DFT results

Q: What does r2SCAN give for Yb3AsN (Pm-3m)?
A: The mean atomic volume is 20.3 Å³/atom.

Experiment gives K2HgSnSe4 (I-42m) a volume of 28.27 Å³/atom (diffraction).
Task: estimate the r²SCAN+rVV10 result for tetragonal K2HgSnSe4 (I-42m).
Answer: mean atomic volume 28.0 Å³/atom

Task: estimate the r2SCAN result for orthorhombic Ti2AlSi2 (Pmmn).
Answer: mean atomic volume 14.9 Å³/atom

Task: estimate the r²SCANh result for Ga8Nb7PO32 (Cm).
Answer: mean atomic volume 12.1 Å³/atom

Task: estimate the PBEsol result for KRb3Li4Te4 (Amm2).
Answer: mean atomic volume 30.9 Å³/atom

Task: estimate the r²SCAN+rVV10 result for rhombohedral RbTl2InCl6 (R-3).
Answer: mean atomic volume 31.2 Å³/atom

Q: What does HSE06 give for tetragonal GdIr2Ga2 (I4/mmm) (ε_[001] = -2%, uniaxial)?
A: The mean atomic volume is 17.8 Å³/atom.

Q: What does r2SCAN give for CeAc2UO8 (P2/m)?
A: The mean atomic volume is 15.0 Å³/atom.

In experiments on C6H14ClNO3Zn (P-1), the volume is 8.90 Å³/atom (150 K, diffraction).
Q: What does r²SCAN+rVV10 give for C6H14ClNO3Zn (P-1)?
A: The mean atomic volume is 8.6 Å³/atom.

Q: What does r²SCAN+rVV10 give for trigonal YCu3Sb2 (P-3m1) (without spin polarization)?
A: The mean atomic volume is 18.8 Å³/atom.

Task: estimate the r2SCAN result for monoclinic LiPaN2 (P2/m).
Answer: mean atomic volume 14.8 Å³/atom

Q: What does r2SCAN give for a random alloy of Sc0.492Y0.508N (Fm-3m)?
A: The mean atomic volume is 13.1 Å³/atom.

Q: What does r2SCAN give for hexagonal Nb2Mn12P7 (P-6)?
A: The mean atomic volume is 12.6 Å³/atom.

Task: estimate the LDA result for MgGeO2 (P63mc).
Answer: mean atomic volume 13.1 Å³/atom

Task: estimate the r²SCAN+rVV10 result for orthorhombic Tl3AsSe4 (Pnma).
Answer: mean atomic volume 29.7 Å³/atom

Task: estimate the r2SCAN result for monoclinic Ba3Ag2Ge4 (C2/m).
Answer: mean atomic volume 28.6 Å³/atom